Calculated properties

[r²SCAN+rVV10] R-3m PdCoO2(01-12) on top of I-4 Ni3P(110): work of separation (WoS) = 1.93 J/m2, closest atomic contact across the interface = 1.85 Å, Φ(film) − Φ(substrate) = 0.12 eV
[r²SCAN+SOC] rhombohedral Y2MnIr3 (space group R-3m, No. 166): m_orb(Mn) for M ∥ a = 0.049 μB
[r²SCAN+D3(BJ)-ATM] monoclinic SrCaO4 (space group C2, No. 5): volume per atom = 14 Å³/atom
[r²SCAN+rVV10] full-Heusler Na2TlSb: volume per atom = 26 Å³/atom
[r²SCAN+rVV10] triclinic C7H5N3O2 (space group P-1, No. 2): average Bader volume of C = 9.4 Å^3, average Bader volume of H = 5.3 Å^3, average Bader volume of O = 16.3 Å^3, average Bader volume of N = 14.2 Å^3
[RS-DDH] Al2PAs (space group R3m), +2.25% biaxial strain in the (0001) plane: computed Eg^dir = 2.522 eV
[r²SCAN+U] YCu3Ti4O12 (space group Im-3): computed band gap Eg of the nonmetallic spin channel = 1.59 eV
[DFT-r2SCAN] monoclinic Sc6P2N (space group P21/c, No. 14): wavelength at the reflectance minimum = 440 nm, reflectance at the dip = 28 %
[DFT-r2SCAN] RbAsO2 (space group Pbcm): volume per atom = 20 Å³/atom; vs lab value: volume 19.13 Å³/atom (diffraction)
[TASK] trigonal CaAl2C2 (space group P-3m1, No. 164): computed TASK band gap indirectness (E_dir − Eg) = 1.15 eV
[DFT-r2SCAN] β-TiCu3, at T = 300 K: upper cut-off frequency enclosing 50% of the integrated spectral thermal conductivity κ(ω) = 83 1/cm, upper cut-off frequency enclosing 90% of the integrated spectral thermal conductivity κ(ω) = 169 1/cm
[DFT-r2SCAN] Fe2AlB2 MAB phase: Fe 3d orbital occupancy per atom = 6.9, barycentre of the filled part of the Fe 3d band referenced to the Fermi energy = -2.64 eV, Al 3p orbital occupancy per atom = 2.2, barycentre of the filled part of the Al 3p band referenced to the Fermi energy = -4.82 eV, B 2p orbital occupancy per atom = 2.7, barycentre of the filled part of the B 2p band referenced to the Fermi energy = -5.97 eV
[DFT-r2SCAN] tetragonal Hf4Ir3Cu (space group I4/mmm, No. 139), nickel dopant on an iridium site (8-fold site), 1 in every 12 substituted: unit-cell parameter a = 4.614 Å, c lattice constant = 12.99 Å, mean distance between the dopant and its 8 nearest neighbours = 2.781 Å, ΔV_atom/V_atom = -0.733 %
[r²SCAN+rVV10] orthorhombic RaBiO2Br(131) (space group Cmcm, No. 63): specific surface energy = 0.5 J/m2
[DFT-r2SCAN] tetragonal EuAuP (space group I-4m2, No. 119): elastic constant C13 = 56.05 GPa, elastic constant C33 = 153.2 GPa, elastic constant C44 = 30.77 GPa, maximum local spin moment = 6.883 μB, Poisson's ratio (Hill) = 0.306, isotropic aggregate VP = 3.649 km s⁻¹
[DFT-r2SCAN] monoclinic platinum difluoride (space group P21/c, No. 14): volumetric mass density = 8.86 g/cm³, energy relative to competing phases = 338 meV atom⁻¹, energy of cohesion = 3.34 eV atom⁻¹
[DFT-r2SCAN] orthorhombic MnPd5In2 (space group Fmmm, No. 69): Mn 3d orbital occupancy per atom = 5.4, barycentre of the filled part of the Mn 3d band referenced to the Fermi energy = -3.49 eV, Pd 4d orbital occupancy per atom = 9.4, barycentre of the filled part of the Pd 4d band referenced to the Fermi energy = -3.00 eV, In 5s orbital occupancy per atom = 1.1, barycentre of the filled part of the In 5s band referenced to the Fermi energy = -6.60 eV
[r²SCAN+rVV10] amorphous Hf82Al18 oxynitride with 14% N (remark: a learned potential made the glass): site-averaged Al Born charge = 3.00 e, site-averaged Hf Born charge = 4.88 e, site-averaged N Born charge = -3.02 e, site-averaged O Born charge = -2.47 e
[r²SCAN+rVV10] tetragonal NaLiGa2Cl8 (space group I-4m2, No. 119): energy separation between the two highest valence bands = 0.00 eV
[DFT-r2SCAN] orthorhombic NaPdPtO4 (space group Imma, No. 74): critical temperature for antiferromagnetic order = 38 K, magnetic ordering temperature in the mean-field approximation = 51 K, Curie–Weiss temperature = -29 K, magnon band width = 33 meV, maximum spin wave speed c_max = 15 km s⁻¹, magnon velocity (minimum) = 9.8 km s⁻¹
[DFT-r2SCAN] CuAlSnSe4 (space group I-4): magnetic moment = 0.0 μB per atom
[DFT-HSE06] monoclinic Ag4SiSe4 (space group Cm, No. 8): computed Eg (direct) = 1.41 eV, bandgap calculated with spin–orbit coupling (SOC) = 0.95 eV
[PET-OMat-S (machine-learned potential)] Ba2ZrS2Se2 (space group I4/mmm): lowest optical-branch frequency at the BZ center (negative for an imaginary mode) = 51.35 1/cm, directionally averaged lattice thermal conductivity κL at 300 K = 1.558 W m-1 K-1, κL (⊥ c, 300 K) = 1.896 W m-1 K-1, c-axis component of the lattice thermal conductivity tensor at 300 K = 0.883 W m-1 K-1, Tr(κL)/3 at 300 K with zero isotopic mass variance = 1.569 W m-1 K-1
[G0W0@r²SCAN, before the exciton] orthorhombic Rb7NbAs4 (space group Pmn21, No. 31): computed fundamental gap from G0W0 without electron–hole interaction = 1.99 eV